DFT results

NaMnP [P4/nmm] (double counting: following, kelvin: 600) was studied in PBEsol+DMFT at 600 K, paramagnetic, where its paramagnetic bandgap E_g calculated with DMFT equals 0.9 eV, its DMFT long-time local moment along one axis in the paramagnetic state, maximum over sites equals 4.4 μB and its highest DMFT-calculated instantaneous local moment along the quantization axis equals 4.48 μB.
Cu2Ni3O5 [R-3m] was studied in r²SCAN, where its formation energy from the elements equals -0.93 eV per atom.
Within EAM (force field), TiAgCuAl [P4mm] (remark: without LO-TO splitting) is found to have a highest-frequency Γ mode without LO–TO splitting of 271 cm⁻¹.
Within GGA-PBE, Y2Hf4Mo9Re3 [P-3m1] is found to have a crystal density of 11.57 g/cm^3, an energy above the lowest-energy combination of other phases of 21 meV per atom, a cohesive energy per atom of 6.50 eV per atom and a density of states at the Fermi energy of 0.56 per eV per atom.
CdHgS2 [P3m1] was studied in PET-OMAD-S (machine-learned potential), where its average κ_L at room temperature equals 2.182 W/m·K, its phonon thermal conductivity κ_ph in the plane normal to c at room temperature equals 2.348 W/m·K, its lattice contribution to the c-axis thermal conductivity at room temperature equals 1.851 W/m·K and its orientation-averaged phonon thermal conductivity at room temperature for isotopically pure material equals 2.211 W/m·K.
Within GGA-PBE, AgCuAl2 [P3m1] is found to have an average electron speed at the Fermi level of 8.597 10⁵ m/s.
Within r²SCAN, Li3MgPd2Ge2 [P3m1] is found to have a crystal density of 5.13 g/cm^3, an energy above the lowest-energy combination of other phases of 103 meV per atom, a cohesive energy per atom of 3.24 eV per atom and a density of states at the Fermi energy of 0.57 per eV per atom.
β-MoGe2 [I4/mmm] was studied in r²SCAN, where its net magnetization equals 0.00 μB/atom.
In the lab, TaB2 (P6/mmm) shows a shear modulus of 228 GPa (powder) and a Young's modulus of 550 GPa. AlB2-type TaB2 [P6/mmm] was studied in PET-OMAD-S (machine-learned potential), where its VRH shear modulus G equals 182.0 GPa, its Young's modulus (Voigt–Reuss–Hill average) equals 445.2 GPa, its C11 equals 521.4 GPa, its C12 equals 123.1 GPa, its C13 equals 190.2 GPa and its C33 equals 373.0 GPa.
vacancy-ordered double perovskite Cs2HfBr6 [Fm-3m] (gap: HSE06, wavelength: 589, thickness: 500) was studied in r²SCAN+rVV10, where its calculated Kane energy E_P of the lowest direct interband transition equals 0.00 eV.
Within r²SCAN+rVV10, Rb3Na3Gd2Br12 [P1] is found to have a crystal density of 4.04 g/cm^3, an energy above the lowest-energy combination of other phases of 20 meV per atom and a cohesive energy per atom of 3.61 eV per atom.
Within a calculation of effective masses (r²SCAN on HSE06+D3's structure, without spin-orbit coupling), Zn2P2Se6 [R-3] (remark: or more) is found to have a largest principal effective mass of holes of 50 mₑ.
BaEu2HfO6 [C2/m] was studied in r²SCAN (remark: the magnetic order is undecided), where its net magnetization equals 1.20 μB/atom.
Within r²SCAN, NbRu2Ir [P4/mmm] is found to have an elastic Debye temperature θ_D of 460.6 K.
Within PBE+D3(BJ), SeS2 [C2] is found to have a static dielectric constant ε_0 of 9.6.
MoTaC2 [P-3m1] (in the MoVC2 lattice) was studied in PW91, where its N(E) within ~0.2 eV of E_F equals 0.515 states/eV per atom and its average electron speed at the Fermi level equals 4.230 10⁵ m/s.
Within r²SCAN, Ca3Y5Cu2Zn2 [P4/mmm] is found to have an average volume per atom of 27.1 Å³/atom.
Within PBE+D3(BJ), Al2AsP [R3m] is found to have a lowest ω_opt(Γ) (< 0 if imaginary) of 86.14 cm⁻¹.
YOBr [P4/nmm] was studied in HSE, where its calculated E_g (direct) equals 5.69 eV.
Within r²SCAN, BiGaO4 [Cmmm] is found to have a calculated band-gap energy of 0.00 eV.
Pt2TlS3 [P-3m1] (-1.5% biaxial strain in the (0001) plane) was studied in GGA-PBE, where its E(ε) − E(0) equals 3.686 meV per atom and its mean in-plane stress σ_∥ (positive = tensile) equals -1.662 GPa.
Within HSEsol, BaMg5Sb4 [P-3m1] is found to have a calculated E_g (direct) of 1.69 eV, a calculated electronic band gap E_g with SOC included of 0.61 eV, a crystal density of 4.34 g/cm^3 and an energy above the lowest-energy combination of other phases of 7 meV per atom.
Within PET-OMat-S (machine-learned potential), cubic ReO3 ((001)-plane biaxial strain: -1.2%) is found to have an E(ε) − E(0) of 8.102 meV per atom and a mean in-plane stress σ_∥ (positive = tensile) of -8.179 GPa.
Na2MgGeO4 [Pc] (element: Na) was studied in a learned potential, harmonic, on a structure that the potential relaxed and DFT didn't, where its minimum optical mode frequency at Γ from a machine-learning force field (MLFF, imaginary modes negative) equals 113 cm⁻¹, its highest zone-centre mode wavenumber from an ML force field neglecting LO/TO splitting equals 809 cm⁻¹, its lowest phonon frequency at cell-doubling wavevectors from a machine-learning potential (negative if imaginary) equals 77 cm⁻¹, its most negative phonon frequency (MLIP, 0 if no imaginary modes) equals 0 cm⁻¹, its phonon ω_max (MLIP) equals 846 cm⁻¹ and its average vibrational frequency calculated with a machine-learned force field equals 367 cm⁻¹.